ZnHfN$_{2}$ (P3m1)
functional: r²SCAN
highest phonon frequency: 751 cm-1
highest longitudinal phonon frequency at gamma: 751 cm-1
mean phonon frequency: 336 cm-1
Debye temperature of the mean phonon frequency: 644 K
widest phonon gap: 46 cm-1
zero point energy: 62.4 meV/atom

ZnTe (P6$_{3}$mc), biaxially strained by +2% in the (0001) plane
functional: HSE06@PBE
theoretical smallest direct gap: 1.888 eV
measured: unstrained ZnTe (F-43m): band gap 2.39 eV (2 K)

Ba2Au2Bi3 (C2/m)
functional: r2SCAN+rVV10
remark: metallic, and in good metals electrons carry most of the heat
bulk over shear modulus: 2.25
longitudinal sound speed: 2.82 km/s
transverse sound speed: 1.49 km/s
mean sound speed: 1.67 km/s
Debye temperature: 159 K
minimum lattice thermal conductivity: 0.33 W/(m K)

CaCO3-IIIb (P-1)
functional: r2SCAN shifted to the HSE06 gap
refractive index at 589 nm (at 58° from a): 1.54
refractive index at 589 nm (at 38° from c): 1.70
refractive index at 589 nm (at 32° from a): 1.73

Tl3La2BiS6 (C2/m)
functional: r2SCAN + SOC
valence spin splitting: 0.00 meV
valence spin splitting coefficient α: 0.00 eV Å
conduction spin splitting: 0.00 meV
conduction spin splitting coefficient α: 0.00 eV Å

SrB$_{2}$O$_{3}$F$_{2}$ (P2$_{1}$)
functional: r²SCAN
volume: 9.9 Å³/atom

BaCo$_{2}$(P$_{2}$O$_{7}$)$_{2}$ (P$\bar{1}$)
functional: r2SCAN+U and HSE06
static dielectric constant: 9.3

Sn$_{3}$As$_{4}$ (P$\bar{4}$3m)
functional: DFT-LDA
electron effective mass: 0.25 m_e

Ba$_{2}$Mn$_{2}$As$_{2}$O (C2/m)
functional: r2SCAN and PBEsol+U
strongest infrared line: 480 cm-1
strongest infrared line's intensity: 1263 km/mol
total infrared intensity: 2843 km/mol
highest polar longitudinal frequency: 527 cm-1

Mn$_{2}$CrSe$_{6}$ (C2/m), for T = 600 K
functional: r2SCAN+rVV10
remark: metallic, and in good metals electrons carry most of the heat; the lattice part leaves out scattering by electrons, so may be too high
lattice thermal conductivity within one 100 nm grain (a): 2.8 W/(m K)
lattice thermal conductivity within one 100 nm grain (b): 6.5 W/(m K)
lattice thermal conductivity within one 100 nm grain (c): 2.4 W/(m K)

Rb2NaAl6F21 (C2), F vacancy, site 4c at 0.14 0.72 0.12
functional: r2SCAN with HSE06 band edges
remark: By its imaginary polar vibration the perfect crystal would distort at 0 K, and these numbers are for the undistorted form
emission width at 300 K (hole capture at charge 0): 0.97 eV

Ti$_{6}$MoCu (I4/mmm), (100) facet, slab thickness = 8.6 Å
functional: HSE
work function: 3.91 eV

VW$_{2}$Ir$_{3}$ (Pmmm)
functional: r²SCAN
wavelength (dip in reflectance): 610 nm
reflectance (dip in reflectance): 55 %

ZnHg$_{2}$BiI$_{3}$ (Pm)
functional: HSE
remark: doubtful: it includes the strain energy of another functional's geometry
energy of mixing from Hg3BiI3 and Zn3BiI3 in the Pm structure: 2.986 meV/atom

K$_{3}$LiP$_{2}$O$_{7}$ (C222$_{1}$)
functional: r²SCAN
strongest infrared line: 1097 cm-1
strongest infrared line's intensity: 1034 km/mol
total infrared intensity: 6238 km/mol
highest polar longitudinal frequency: 1181 cm-1

Ti$_{4}$IrCu, (110)-cut slab, ~8 Å thick, outermost Cu replaced by Ag
functional: GGA-PBEsol
magnetic moment: 0.17 μB/atom

Li2SiS3 (Cmc21)
functional: HSE06+D3
theoretical least direct gap: 4.38 eV
density: 2.08 g/cm³
energy above competing phases: -16 meV/atom
measured: density 1.97 g/cm³ (equilibrium orthorhombic, calculated from lattice parameters)

β-HfMo2O8 (C2/c), O vacancy, site 8f at 0.13 0.46 0.66
functional: DD-RSH-CAM
remark: further charges may be stable
transition level above valence band (+2/+1): 2.95 eV
transition level below conduction band (+2/+1): 2.60 eV

YZr2N3 (I4/mmm), (001) surface
functional: r²SCAN
surface energy: 1.35 J/m2

Eu2AlTiO6 (P21/c)
functional: r²SCAN
mean Bader charge (Eu): 1.88 e
mean Bader charge (Al): 2.59 e
mean Bader charge (Ti): 2.32 e
mean Bader charge (O): -1.45 e

WNi$_{2}$Rh$_{2}$ (C2/m)
functional: r²SCAN
colour CIELAB (L*): 83
colour CIELAB (a*): 1
colour CIELAB (b*): -1
colour CIELAB (C*): 2

Tl$_{3}$IBr$_{2}$ (P$\bar{3}$m1)
functional: r2SCAN + SOC
r2SCAN gap with the coupling: 2.01 eV

CaRu$_{2}$B$_{2}$ (C2/c)
functional: r²SCAN
field gradient Vzz (Ca): 1.50 ×10²¹ V/m²
field gradient's asymmetry (Ca): 0.06
quadrupole coupling size (Ca): 1.48 MHz
highest NQR line (Ca): 0.318 MHz
field gradient Vzz (Ru): -9.06 ×10²¹ V/m²
field gradient's asymmetry (Ru): 0.67

Fr2PuI6 (Fm-3m)
functional: r2SCAN+U
formation energy: -1.46 eV/atom